{"formula": "SrP6", "sg": "Fddd, No. 70", "case": "at a pressure of 2 GPa", "xc": "SOGGA", "volume [Å³ per atom]": 18}
{"formula": "W2MnB2", "sg": "P4/mbm, No. 127", "xc": "DFT (r2SCAN)", "log moment slope with log volume": 1.72, "hydrostatic bulk modulus [GPa]": 311}
{"formula": "Hf4CoP", "sg": "P4/mcc, No. 124", "case": "(101) slab, outermost layer 2 Hf, subsurface CoP", "xc": "DFT (r2SCAN)", "work function [eV]": 3.7}
{"formula": "TlCdI3", "sg": "Pnma, No. 62", "xc": "r2SCAN+rVV10", "shear modulus [GPa]": 9.7, "Young's modulus [GPa]": 25.5, "Poisson ratio": 0.31, "density [g/cm³]": 6.44, "hydrostatic bulk modulus [GPa]": 22.3, "universal anisotropy index": 0.68}
{"formula": "Zn2TeSe", "sg": "Cm", "case": "N on Te's site, site 2a at 0.43 0 0.8, in the growth that favours it most", "xc": "r2SCAN+rVV10 with HSE06 band edges", "formation energy with Fermi level in mid gap [eV]": 1.59}
{"formula": "K2MnV4O12", "sg": "P21/c, No. 14", "xc": "r2SCAN+U", "energy above hull [meV/atom]": 0.0, "density [g/cm³]": 2.87, "experimental value": "density = 2.84 g/cm³ (ronneburgite, single crystal, directly measured)"}
{"formula": "Ni3Pd3Se8", "sg": "R-3m, No. 166", "xc": "DFT (r2SCAN)", "mean Bader basin volume (Ni) [Å³]": 13.2, "mean Bader basin volume (Pd) [Å³]": 15.5, "mean Bader basin volume (Se) [Å³]": 22.8}
{"formula": "ZnPt2O6", "sg": "P-31m", "xc": "DFT (r2SCAN)", "electrons per atom (filled shells, Zn 3d)": 9.9, "band centre from the Fermi level (filled shells, Zn 3d) [eV]": -4.93, "electrons per atom (filled shells, Pt 5d)": 7.4, "band centre from the Fermi level (filled shells, Pt 5d) [eV]": -4.47, "electrons per atom (filled shells, O 2p)": 4.8, "band centre from the Fermi level (filled shells, O 2p) [eV]": -3.82}
{"formula": "Ni2PtCu2Ga2", "sg": "C2/m, No. 12", "xc": "DFT (r2SCAN)", "remark": "metallic, and in good metals electrons carry most of the heat", "bulk over shear modulus": 3.15, "longitudinal sound speed [km/s]": 4.80, "transverse sound speed [km/s]": 2.27, "mean sound speed [km/s]": 2.55, "Debye temperature [K]": 327, "minimum lattice thermal conductivity [W/(m K)]": 0.96}
{"formula": "In2SnTe4", "sg": "I-4", "case": "electrons", "xc": "r2SCAN + spin-orbit coupling", "remark": "The undoped crystal's own electrons and holes change the coefficient by 10 μV/K or more up to 10¹⁸ per cm³ at 600 K and up to 10¹⁹ at 900 K, and the second set's often at heavier doping and lower temperature too. Those values hang on the gap, and on giving electrons and holes the same relaxation time. r2SCAN usually makes a gap too narrow. HSE06 gives these bands a gap of 0.66 eV", "highest power factor over relaxation time (with a coefficient of at least 100 microvolt per K, 300 K) [×10¹⁰ W/(m K² s)]": 2.3, "highest power factor over relaxation time (with a coefficient of at least 100 microvolt per K, 600 K) [×10¹⁰ W/(m K² s)]": 6.9}
{"formula": "SrHfSiO5", "sg": "C2/c", "case": "holes", "xc": "HSE06 + spin-orbit coupling", "highest power factor over relaxation time (300 K) [×10¹⁰ W/(m K² s)]": 29, "highest power factor over relaxation time (600 K) [×10¹⁰ W/(m K² s)]": 35, "highest power factor over relaxation time (900 K) [×10¹⁰ W/(m K² s)]": 37}
{"formula": "W2Ru3Os3", "sg": "Pm, No. 6", "xc": "DFT (r2SCAN)", "interband ε2 (3 eV)": 35, "interband ε2 (5 eV)": 16}
{"formula": "zircon ErVO4", "xc": "DFT (r2SCAN)", "isochoric specific heat at 298 K [J/(g K)]": 0.392}
{"formula": "sinoite (Si2N2O)", "case": "P_Si–H_i", "xc": "PBE0", "remark": "some electrons of P_Si–H_i(-4) may be the host's own; P_Si–H_i(-4) may not be converged; the host may rearrange around P_Si–H_i(-4)", "transition level above valence band (-2/-4) [eV]": 6.66}
{"formula": "In5Se", "sg": "C2/m, No. 12", "xc": "DFT (r2SCAN)", "absorption of a small sphere in water (400 to 700 nm) [μm²/μm³]": 13, "absorption of a small sphere in water (700 to 1350 nm) [μm²/μm³]": 3.1}
{"formula": "Sr2CuO3", "sg": "Immm, No. 71", "case": "ε_biax = -1.2% in the (001) plane", "xc": "HSE12", "volume [Å³ per atom]": 14, "experimental value": "unstrained Sr2CuO3 (Immm): volume = 14.54 Å³/atom (diffraction)"}
{"formula": "Ir3PdSn4", "sg": "P2/m", "xc": "DFT (r2SCAN)", "elastic constant (C44) [GPa]": 28.2, "elastic constant (C55) [GPa]": 89.2, "elastic constant (C66) [GPa]": 89.6, "elastic constant (C15) [GPa]": 2.2, "elastic constant (C25) [GPa]": -0.2, "elastic constant (C35) [GPa]": 2.7}
{"formula": "bixbyite Sc2O3", "case": "Mg_i defect", "xc": "r2SCAN with HSE06 band edges", "remark": "further charges may be stable", "transition level above valence band (+2/+1) [eV]": 4.63, "transition level below conduction band (+2/+1) [eV]": 1.06, "transition level above valence band (+1/0) [eV]": 4.97, "transition level below conduction band (+1/0) [eV]": 0.72}
{"formula": "CoZn", "sg": "P4/mmm, No. 123", "xc": "DFT (r2SCAN)", "wavelength (dip in reflectance) [nm]": 420, "reflectance (dip in reflectance) [%]": 49}
{"formula": "hexagonal La2O3", "sg": "P-3m1, No. 164", "case": "Ge_La–N_O", "xc": "DFT (r2SCAN)", "remark": "some electrons of Ge_La–N_O(-4) may be the host's own", "metastable transition level above valence band (-3/-4) [eV]": 3.69}
{"formula": "Rb2NaNbOF5", "sg": "I4mm, No. 107", "xc": "DFT (r2SCAN)", "electrons per atom (filled shells, F 2p)": 5.7, "band centre from the valence band top (filled shells, F 2p) [eV]": -6.41}
{"formula": "Zn5Al", "sg": "Cmmm, No. 65", "xc": "DFT (r2SCAN)", "absorption of a small sphere in water (400 to 700 nm) [μm²/μm³]": 7.3, "absorption of a small sphere in water (700 to 1350 nm) [μm²/μm³]": 0.28}
{"formula": "orthorhombic Li2NiO2", "xc": "r2SCAN+U", "shear modulus [GPa]": 57, "Young's modulus [GPa]": 146}
{"formula": "TaRuPtNi", "sg": "Pmmm, No. 47", "xc": "hybrid DFT (HSE06)", "density of states within about 0.2 eV of the Fermi level [states/eV per atom]": 0.580, "mean Fermi velocity [10⁵ m/s]": 3.685}
{"formula": "CdSnAs2", "sg": "Ama2, No. 40", "case": "ε_biax = -0.75% in the (001) plane", "xc": "DFT (r2SCAN)", "volume [Å³ per atom]": 28}
{"formula": "Na3BeAlSi2O8", "sg": "P21212, No. 18", "xc": "DFT (r2SCAN)", "field gradient Vzz (Be) [×10²¹ V/m²]": 0.046, "field gradient's asymmetry (Be)": 0.40, "quadrupole coupling size (Be) [MHz]": 0.059, "highest NQR line (Be) [MHz]": 0.030, "field gradient Vzz (Al) [×10²¹ V/m²]": 0.33, "field gradient's asymmetry (Al)": 0.07}
{"formula": "TiAuGa", "sg": "F-43m, No. 216", "xc": "DFT (r2SCAN)", "largest longitudinal e [C/m²]": 0.35, "largest longitudinal d [pC/N]": 2.4, "largest shear d [pC/N]": 4.1, "size of hydrostatic d [pC/N]": 0.0, "largest longitudinal g [mV m/N]": 10.3, "largest thickness coupling k2 [%]": 0.2}
{"formula": "Al2MoF9", "sg": "P-3m1", "xc": "r2SCAN+U", "shear modulus [GPa]": 56, "Young's modulus [GPa]": 146}
{"formula": "Ni8As", "sg": "I4/mmm, No. 139", "xc": "DFT (r2SCAN)", "resistivity times mean free path along worst axis [×10⁻¹⁶ Ω m²]": 9.18, "spin polarisation of current [%]": 10}
{"formula": "TiWZn", "sg": "P4/nmm, No. 129", "xc": "DFT (r2SCAN)", "interband ε2 (0.5 eV)": 48, "interband ε2 (0.75 eV)": 43, "interband ε2 (1 eV)": 42, "interband ε2 (1.25 eV)": 39, "interband ε2 (1.5 eV)": 41, "interband ε2 (2 eV)": 31}
{"formula": "hexagonal Pr2O3", "xc": "DFT (r2SCAN)", "electrons per atom (filled shells, Pr 5d)": 1.3, "band centre from the valence band top (filled shells, Pr 5d) [eV]": -1.97, "electrons per atom (filled shells, O 2p)": 4.9, "band centre from the valence band top (filled shells, O 2p) [eV]": -1.33}
{"formula": "Au2In2Bi", "sg": "Cmc21, No. 36", "xc": "DFT (r2SCAN)", "plasma frequency [eV]": 4.91, "rms Fermi velocity [×10⁵ m/s]": 8.10, "resistivity times mean free path [×10⁻¹⁶ Ω m²]": 17.6, "lowest plasma frequency [eV]": 4.25, "highest plasma frequency [eV]": 5.87, "resistivity times mean free path along best axis [×10⁻¹⁶ Ω m²]": 13.6}